Calculated properties

Task: estimate the r2SCAN+U result for kröhnkite-type Na₂Mn(SO₄)₂·2H₂O.
Answer: slope of E_g versus pressure 5.6 meV/GPa, calculated band gap volume deformation potential -0.25 eV, calculated slope of the minimum direct gap vs. ln(V/V_0) -0.23 eV, d ln μ/d ln V of the magnetic moment μ 0.01 and inverse volume compressibility 44.4 GPa

Task: estimate the DFT-r2SCAN result for Co2FeGa in Fm-3m.
Answer: d ln μ/d ln V of the magnetic moment μ 0.58 and inverse volume compressibility 201 GPa

Task: estimate the DFT-r2SCAN result for FeNi₃ in C2/m.
Answer: spectral reflectance R(λ) at 450 nm 64 %, spectral reflectance R(λ) at 550 nm 64 %, spectral reflectance R(λ) at 633 nm 64 % and spectral reflectance R(λ) at 650 nm 64 %

Q: What does r2SCAN+rVV10 give for FeB-type YPt in Pnma?
A: The E_f is -1.3 eV per atom.
When YPt (Pnma) is measured, the formation enthalpy is -208 kJ/mol, or -1.078 eV/atom (powder, direct synthesis calorimetry at 1473 K).

Task: estimate the r2SCAN+rVV10 with HSE06 band edges result for ZnF₂(100) deposited on rhombohedral Al₂O₃(011̄2).
Answer: barrier height for holes going from ZnF₂ to Al₂O₃ -0.860 eV and barrier height for electrons going from Al₂O₃ to ZnF₂ -2.90 eV

Q: What does PBEsol with spin–orbit coupling give for A15 Zr3Au in Pm-3n?
A: The bulk resistivity at room temperature is 49 uOhm cm.

Q: What does r2SCAN+U give for PdCrF₆ in P1̄ (600 K)?
A: The lattice thermal conductivity along the a axis within a single 100 nm grain is 3.9 W/mK, the lattice contribution to the thermal conductivity along b within one grain of size 100 nm is 3.2 W/mK and the lattice thermal conductivity along the c axis within a single 100 nm grain is 4.9 W/mK.

Task: estimate the r2SCAN+rVV10 result for Ga₂AsP(100) [zincblende (110)] covered by InSb(110).
Answer: separation work 0.687 J/m2, shortest distance across the interface 2.57 Å and interface dipole -0.367 eV